Computed values

With TPSSh, we obtain for Rb4CdZnSn2 in C2/m a theoretical smallest valence-to-conduction band gap at the same k-point of 0.919 eV.

Calculations on CuGa3As2Se2 in P-4m2 with HSE06 yield a theoretical smallest valence-to-conduction band gap at the same k-point of 0.934 eV.

With LDA+U, we obtain for the (100) surface of MgCdZnS3 in Imm2 (7.9 Å film) a theoretical smallest valence-to-conduction band gap at the same k-point of 2.131 eV.

Calculations on ordered AgScS1.5Se0.5 in C2, No. 5 (biaxially strained by +1% in the (001) plane) with r²SCAN yield a theoretical smallest valence-to-conduction band gap at the same k-point of 2.312 eV.

Calculations on ZnSiO3 (zinc metasilicate) in Ibam, No. 72 (uniaxial strain ∥ [001]: -2%) with DD-r2SCANH yield a theoretical smallest valence-to-conduction band gap at the same k-point of 8.030 eV.

Calculations on Hg7S5Se2 in R3m, No. 160 (in the Cd7S5Se2 lattice) with HISS yield a theoretical smallest valence-to-conduction band gap at the same k-point of 0.332 eV.

With r²SCAN, we obtain for cubic boron arsenide (uniaxial strain ∥ [001]: +1.5%) a theoretical smallest valence-to-conduction band gap at the same k-point of 3.326 eV. In experiments on unstrained BAs (zinc blende, F-43m), the smallest direct gap is 4.12 eV (300 K, spectroscopic ellipsometry).

Calculations on ordered CdGeAs0.5P1.5 in C2, No. 5 (uniaxial strain ∥ [100]: -1%) with HSE06 yield a theoretical smallest valence-to-conduction band gap at the same k-point of 1.365 eV, an elastic strain energy of 0.587 meV atom⁻¹ and an applied uniaxial stress (σ > 0 for tension) of -0.805 GPa.